Computed values

compound & symmetry & system & functional & remark & result & observed \\
\hline
Ag$_{3}$ZnF$_{8}$ & Cm & - & r²SCAN & - & E(VB) − E(VB−1) in the spin channel of the valence-band maximum 0.10 eV & - \\
Ba$_{2}$MnHfTe$_{5}$ & Cmc2$_{1}$ & - & r²SCAN+rVV10 & - & electric field gradient V$_{zz}$ at Mn 3.51 ×10²¹ V/m²; electric field gradient asymmetry η at the manganese nucleus 0.58; size of the Mn NMR quadrupolar coupling C$_{Q}$ 28.0 MHz; highest NQR transition frequency for Mn 7.95 MHz; electric field gradient V$_{zz}$ at Hf -16.7 ×10²¹ V/m²; electric field gradient asymmetry η at the hafnium nucleus 0.18 & - \\
K2CaSnBr6 & R3 & - & r²SCAN+rVV10 & - & hull distance 45 meV per atom; cohesive energy 3.35 eV atom⁻¹; ρ 3.39 g cm⁻³; formation energy per atom including spin-orbit coupling -1.707 eV atom⁻¹ & - \\
Y$_{2}$Cr$_{2}$C$_{3}$ & C2/m & - & r²SCAN & - & logarithmic volume derivative of the magnetic moment 4.56; bulk modulus B 154 GPa & - \\
crystalline rhenium/amorphous hafnium silicate, with 7 O/nm² at the interface & - & - & r²SCAN & a learned potential made the glass & vacuum work function of the electrode cleaved from the insulator 5.533 eV; ideal work of separation with unrelaxed surfaces 0.756 J/m^2 & - \\
PbHfO$_{3}$ & R$\bar{3}$ & - & HSE & doubtful: it relaxed to a cell whose proportions differ from the given one's by over 8% & cell volume per atom 19 Å^3/atom & PbHfO3 (Pbam): volume = 13.97 Å³/atom (diffraction) \\
CsRbTe & P4/nmm & - & PET-MAD-S 1.6 (machine-learned potential) & - & shear modulus (VRH average) 6.23 GPa; Young's modulus (Voigt–Reuss–Hill average) 15.85 GPa; elastic modulus C$_{11}$ 19.58 GPa; elastic modulus C$_{12}$ 8.07 GPa; elastic modulus C$_{13}$ 6.93 GPa; elastic modulus C$_{33}$ 21.50 GPa & - \\
TlAtBr4 & C2/c & - & r²SCAN+rVV10 & - & electric field gradient V$_{zz}$ at Tl -2.69 ×10²¹ V/m²; electric field gradient asymmetry η at the thallium nucleus 0.89; electric field gradient V$_{zz}$ at At 380 ×10²¹ V/m²; electric field gradient asymmetry η at the astatine nucleus 0.01 & - \\
Sr$_{2}$Au$_{3}$GaAl$_{4}$ & P$\bar{4}$m2 & - & r²SCAN & - & ΔH$_{f}$ -0.6 eV atom⁻¹ & - \\
chalcopyrite ZnSnAs$_{2}$ & I$\bar{4}$2d & Mg$_\text{Sn}$ defect, 1 of 8 replaced & rMS-RPBEl & doubtful: it includes the strain energy of another functional's geometry & substitutional energy 0.4 eV & - \\
Fe2(SeO3)3·H2O & P21/c & - & r²SCAN+U shifted to the HSE06 gap & - & direct optical absorption onset E$_{onset}$ at 1 μm⁻¹ 3.64 eV; computed offset of the absorption onset above the band gap 0.04 eV; direct optical absorption onset E$_{onset}$ at 10 μm⁻¹ 3.74 eV; linear absorption coefficient (direct transitions, 589 nm) 0.00 per μm; ideal solar cell efficiency η (thickness L = 0.5 μm, direct absorption) 0.8 % & - \\
thiospinel Co$_{2}$FeS$_{4}$ & - & - & r²SCAN & - & first-neighbor distance r(Co–S) 2.26 angstrom; first-neighbor distance r(Fe–S) 2.27 angstrom & - \\
tellurium trioxide (12$\bar{3}$2) (R$\bar{3}$c) covered by nickel diantimonide (101) (Pnnm) & - & - & r²SCAN+rVV10 & - & shortest distance across the interface 1.93 angstrom; interfacial dipole -1.39 eV & - \\
Zr$_{8}$CN$_{2}$ & C2/m & - & r²SCAN & - & average imaginary part of the interband relative permittivity (800–2500 nm) 36 & - \\
Y$_{3}$ScIn$_{2}$ & Cmmm & - & r²SCAN & - & ΔH$_{f}$ -0.4 eV atom⁻¹ & - \\
Au$_{2}$Be(105) slab & I4/mmm & - & DFT-LDA & - & workfunction 5.4 eV & - \\
La2TeH4 & R-3m & P substituting for Te, 25% P & DFT-LDA & doubtful: the moment doesn't fit the electron count, so bands are partly filled on this k-mesh & total spin moment per cell 0.778 μB; highest spin magnetic moment among all atomic sites 0.501 μB & - \\
TlScSe$_{4}$ & P4/nbm & - & r²SCAN+rVV10 & - & DOS effective mass m$_{d}$* of the conduction band 1.3 m₀; N$_{c}$ at room temperature 3.9e+19 cm^-3; energy separation between the two lowest conduction bands 0.42 eV; effective mass of holes 0.43 m₀; DOS effective mass m*$_{DOS}$ (holes) 1.2 m₀; effective density of states at the valence band edge at room temperature 3.4e+19 cm^-3 & - \\
Cd$_{2}$AgGaTe$_{4}$ & I$\bar{4}$2m & - & PET-OMAD-S (machine-learned potential) & - & ΔH$_{f}$ -0.3 eV atom⁻¹ & - \\
SrCaZrTiO6 & F-43m & - & r²SCAN & - & hull distance 86 meV per atom; cohesive energy 6.57 eV atom⁻¹; ρ 4.70 g cm⁻³ & - \\
α-SnS & - & (001)-plane biaxial strain: +3% & GGA-PBEsol & - & E$_{strained}$ − E$_{unstrained}$ 6.520 meV per atom; mean in-plane normal stress in the tension-positive convention 1.443 GPa & - \\
demicheleite-(I) (BiSI) & Pnma & - & r²SCAN+rVV10 & - & vibrational Helmholtz free energy at 50 K 22 meV per atom; vibrational Helmholtz free energy at 100 K 14 meV per atom; vibrational Helmholtz free energy at 200 K -16 meV per atom; vibrational Helmholtz free energy at 298 K -56 meV per atom; vibrational Helmholtz free energy at 600 K -224 meV per atom; vibrational Helmholtz free energy at 1000 K -507 meV per atom & - \\
Fr$_{2}$ZrW$_{3}$O$_{12}$ & C2 & Zr$_\text{i}$ defect & r²SCAN with HSE06 band edges & - & number of unpaired spins in charge state +4 0.00; number of unpaired spins in charge state +3 1 & - \\
AgScSnSe$_{4}$ & Imma & - & r²SCAN+rVV10 & - & average phonon frequency of the Ag atoms 84 cm-1; average phonon frequency of the Sc atoms 189 cm-1; average phonon frequency of the Sn atoms 119 cm-1; average phonon frequency of the Se atoms 143 cm-1 & - \\